Computed values

Within r²SCAN, HfTi5In6 (space group Immm) is found to have a largest sphere-integrated spin magnetic moment of 1.01 Bohr magnetons. Within r2SCAN+U, LiVCl3 (space group C2/m) is found to have a largest sphere-integrated spin magnetic moment of 2.49 Bohr magnetons. ZnGaVO4 (space group C2/m) was studied in r2SCAN+U, where its largest sphere-integrated spin magnetic moment equals 1.54 Bohr magnetons and its energy of the lowest competing magnetic order relative to the lowest altermagnetic order equals -4.6 meV per magnetic atom. Within r²SCAN, SrMnHfN3 (space group P2_1/m) is found to have a largest sphere-integrated spin magnetic moment of 2.54 Bohr magnetons. Within r2SCAN+U+rVV10, C2H7FeO8P (space group P21/c) is found to have a largest sphere-integrated spin magnetic moment of 3.48 Bohr magnetons, an average spin splitting within 1 eV below the valence band maximum of 0.000 eV, a splitting between spin-up and spin-down bands averaged over the bottom 1 eV of empty states of 0.004 eV and an energy of the lowest competing magnetic order relative to the lowest altermagnetic order of 0.0 meV per magnetic atom. Within r²SCAN, MnAuAl (space group P6_3/mmc) is found to have a largest sphere-integrated spin magnetic moment of 4.01 Bohr magnetons and an energy of the lowest competing magnetic order relative to the lowest altermagnetic order of -82 meV per magnetic atom. Within r²SCAN, Ba2ScRuO6 (space group Fm-3m) is found to have a largest sphere-integrated spin magnetic moment of 1.53 Bohr magnetons. As measured, it has an ordered moment of 2.04 μB (for Ru, 3 K, neutron powder diffraction). Sc7Zr2 (space group P-31m) was studied in r²SCAN, where its largest sphere-integrated spin magnetic moment equals 0.09 Bohr magnetons. Within r²SCAN, TiMnRhAl (space group I-4m2) is found to have a largest sphere-integrated spin magnetic moment of 3.55 Bohr magnetons. Within r2SCAN+rVV10, K2TcBrCl5 (space group I4mm) is found to have a largest sphere-integrated spin magnetic moment of 2.06 Bohr magnetons. YSc2Cu (space group Cmcm) was studied in r²SCAN, where its largest sphere-integrated spin magnetic moment equals 0.13 Bohr magnetons. Within r²SCAN, YCoAl2 (space group Cmmm) is found to have a largest sphere-integrated spin magnetic moment of 1.15 Bohr magnetons.